Be(OH)2 (space group P212121) by r2SCAN meta-GGA -> optical dielectric constant 2.41, ε$_{ion}$ 2.20, index of refraction (n) 1.55, birefringence 0.011, sub-bandgap reflectance 0.047, optical polarizability 2.77 Å³ per formula unit; vs expt.: refractive index = 1.544 (behoite (β), mean or single listed index)
Pb2Ge2STe3 (space group R3m) by optB88-vdW (remark: doubtful: it includes the strain energy of another functional's geometry) -> enthalpy of formation -0.30 eV atom⁻¹
rhombohedral SnGe$_{4}$S$_{2}$Se$_{3}$ (space group R3m, rhombohedral) by PET-OMat-S (machine-learned potential) -> elastic constant C$_{44}$ 27.38 GPa, ν$_{VRH}$ 0.258, polycrystalline P-wave velocity 3.495 km/s, aggregate shear-wave velocity V$_{S}$ 1.997 km/s, Debye temperature (elastic) 230.0 K
monoclinic AlGaNb$_{2}$O$_{8}$ (space group Cm, monoclinic), uniaxial strain ε = +1% along [001] by DFT (PBEsol) (remark: doubtful) -> direction-averaged hole mass m$_{h}$ (harmonic mean) 2.633 m₀
Pd5Ag4Au (space group P4/mmm) by r2SCAN meta-GGA (remark: metallic, and in good metals electrons carry most of the heat) -> B/G 3.33, longitudinal acoustic velocity 4.12 km/s, S-wave velocity V$_{S}$ 1.91 km/s, Debye velocity 2.15 km/s, θ$_{D}$ 254 K, amorphous limit of the lattice thermal conductivity 0.69 W m⁻¹ K⁻¹
tetragonal HfNi$_{5}$As (space group P4/mmm, tetragonal) by MS2 (remark: doubtful: it includes the strain energy of another functional's geometry) -> enthalpy of formation -0.35 eV atom⁻¹
monoclinic YBiO$_{4}$ (space group P2/c, monoclinic), H$_{\mathrm{i}}$ center, Δμ from equilibrium with the host's decomposition products by r2SCAN with HSE06 band edges -> defect formation energy with E$_{F}$ halfway between the VBM and CBM -0.22 eV
SrCaGa2Sn2 (space group P63/mmc), 119Sn Mössbauer spectrum by r2SCAN meta-GGA -> tin isomer shift referenced to SnO$_{2}$ or CaSnO$_{3}$ 1.92 mm/s, ΔE$_{Q}$(Sn) 0.81 mm/s, EFG V$_{zz}$ (Sn) -9.79 ×10²¹ V/m², η$_{Q}$(Sn) 0.00
monoclinic GeS (space group P2$_{1}$/m, monoclinic), p-type carriers by r2SCAN+SOC (remark: The undoped crystal's own electrons and holes change the coefficient by 10 μV/K or more up to 10¹⁹ per cm³ at 600 K and up to 10¹⁹ at 900 K, and the second set's often at heavier doping and lower temperature too. Those values hang on the gap, and on giving electrons and holes the same relaxation time. r2SCAN usually makes a gap too narrow. HSE06 gives these bands a gap of 0.47 eV) -> S at carrier concentration 1e+18 cm⁻³ and T = 300 K 368 μV/K, S at carrier concentration 1e+19 cm⁻³ and T = 300 K 186 μV/K, S at carrier concentration 1e+20 cm⁻³ and T = 300 K 64 μV/K, S at carrier concentration 1e+21 cm⁻³ and T = 300 K 62 μV/K
hexagonal ScNbB$_{4}$ (space group P6/mmm, hexagonal) by r2SCAN meta-GGA -> modulus of rigidity 244 GPa, Young modulus 549 GPa, Poisson's ratio (μ) 0.12, mass density 5.27 g cm⁻³, bulk modulus B 242 GPa, elastic anisotropy index Aᵁ 0.16
KTi2Cl6 (space group C2/m) by r2SCAN+U+rVV10 -> asymptotic Curie temperature 486 K
cubic WMo$_{2}$Cr (space group F$\bar{4}$3m, cubic) by r2SCAN meta-GGA -> per-atom electron population of the occupied W(5d) states 4.8, normalized first moment of the occupied W 5d projected density of states about E$_{F}$ -3.01 eV, per-atom electron population of the occupied Mo(4d) states 5.2, normalized first moment of the occupied Mo 4d projected density of states about E$_{F}$ -3.06 eV, per-atom electron population of the occupied Cr(3d) states 5.1, normalized first moment of the occupied Cr 3d projected density of states about E$_{F}$ -2.20 eV
orthorhombic Ag$_{3}$TcCl$_{8}$ (space group C222, orthorhombic) by r2SCAN+rVV10 -> saturation magnetization 0.10 T, spin polarisation P(E$_{F}$) 70 %
monoclinic LaNbO$_{4}$, Cl$_{\mathrm{O}}$ center, frac. coords [0.24, 0.47, 0.18], Wyckoff symbol 8f by r2SCAN with HSE06 band edges (remark: further charges may be stable) -> emission FWHM at 300 K for hole capture in charge state 0 0.65 eV
Li2BeSiTe4 (space group I-4) by r2SCAN+rVV10 -> electron effective mass m* 0.62 m₀
orthorhombic CrRu$_{6}$Ga$_{4}$Al (space group Immm, orthorhombic) by r2SCAN meta-GGA -> net magnetic moment μ 0.08 μ_B/atom
epsilon-Fe$_{2}$O$_{3}$ by HSE06 hybrid DFT -> calculated min. direct gap 3.30 eV; vs expt.: Fe2O3 (Pna21): band gap = 2.1 eV (film, Tauc plot)
Ba3YTi2O9 (space group P-3m1) by r2SCAN meta-GGA -> nearest-neighbour Ti–O distance 1.89 Å, nearest-neighbour Y–O distance 2.22 Å, nearest-neighbour Ba–O distance 2.85 Å
tetragonal Zr$_{2}$FeIr (space group P4/mmm, tetragonal), all spins aligned parallel by DFT (PBEsol) -> volume per atom 16.6 A^3/atom
beta-AgGaO$_{2}$(100), outermost layer O, subsurface Ga, AgO and AgGaO by r2SCAN meta-GGA -> surface formation energy 0.99 J/m²
monoclinic NiPS$_{3}$ (space group C2/m, monoclinic) by LAK (remark: in its own antiferromagnetic order) -> net magnetic moment μ 0.00 μ_B/atom
monoclinic PaPuCl$_{5}$ (space group P2$_{1}$/m, monoclinic) by r2SCAN+rVV10 -> saturation magnetization 0.51 T
NaCl-type PrN, p-type carriers by r2SCAN+SOC (remark: The undoped crystal's own electrons and holes change the coefficient by 10 μV/K or more up to 10¹⁹ per cm³ at 300 K, up to 10²⁰ at 600 K and up to 10²⁰ at 900 K, and the second set's often at heavier doping and lower temperature too. Those values, of which some even have their sign reversed, hang on the gap, and on giving electrons and holes the same relaxation time. r2SCAN usually makes a gap too narrow. In the DFT code and without spin-orbit coupling, HSE06 gives these bands a gap of 0.54 eV) -> maximum power factor divided by relaxation time at 300 K with a Seebeck coefficient magnitude of at least 100 μV/K 28 ×10¹⁰ W/(m K² s)
tetragonal FeCo$_{3}$Al$_{2}$ (space group P4/mmm, tetragonal) by r2SCAN meta-GGA -> unscreened plasma energy of the conduction electrons 4.35 eV, lowest plasmon excitation energy 18.13 eV, α$_{s}$ (opaque sample) 46 %, visible light transmittance of a 10 nm film 21 %, hyperbolic bandwidth 0.00 eV, ⟨ε$_{2}$^inter⟩ (800–2500 nm) 22
Fe$_{2}$B(211)/BaB$_{2}$Se$_{6}$(001) by r2SCAN+rVV10 with HSE06 band edges (remark: this method failed a lab check: a barrier's change between two metals on one substrate) -> n-type Schottky barrier 1.11 eV, p-type Schottky barrier 1.48 eV
Hf3CoTe (space group P21/m) by r2SCAN meta-GGA -> unscreened plasma energy of the conduction electrons 2.29 eV, lowest principal unscreened plasma frequency 1.98 eV, lowest plasmon excitation energy 18.01 eV, α$_{s}$ (opaque sample) 46 %, visible light transmittance of a 10 nm film 23 %, hyperbolic bandwidth 0.00 eV
tetragonal BeHg$_{4}$Se$_{5}$ (space group I$\bar{4}$, tetragonal), -1% isotropic strain within the (001) plane by DFT (PBEsol) -> min. optical phonon freq. at Γ (imag. as negative) 26.40 cm^-1
barium monoferrite (BaFe$_{2}$S$_{4}$) by r2SCAN meta-GGA -> volume per atom 23.0 A^3/atom
orthorhombic EuHfS$_{3}$ (space group Pnma, orthorhombic) by r2SCAN meta-GGA -> mean on-site force constant Φ$_{ii}$ of Eu 75 N/m, mean on-site force constant Φ$_{ii}$ of Hf 161 N/m, mean on-site force constant Φ$_{ii}$ of S 114 N/m
trigonal MgPt$_{2}$Zn$_{3}$Si$_{2}$ (space group P3m1, trigonal) by r2SCAN meta-GGA -> σ$_{abs}$/V for a small spherical nanoparticle in water at λ = 400–700 nm 12 μm²/μm³, σ$_{abs}$/V for a small spherical nanoparticle in water at λ = 700–1350 nm 5.8 μm²/μm³
orthorhombic Ta$_{2}$NiSe$_{5}$(010), outermost layer 2 Se, subsurface 2 Se and Se by r2SCAN+rVV10 -> cleavage energy 21.4 meV/Å^2, scalar surface stress ½ Tr f (positive if tensile) 0.1 N/m
monoclinic Sc$_{2}$Fe$_{2}$B$_{2}$C (space group C2/m, monoclinic) by r2SCAN meta-GGA -> net magnetic moment μ 0.00 μ_B/atom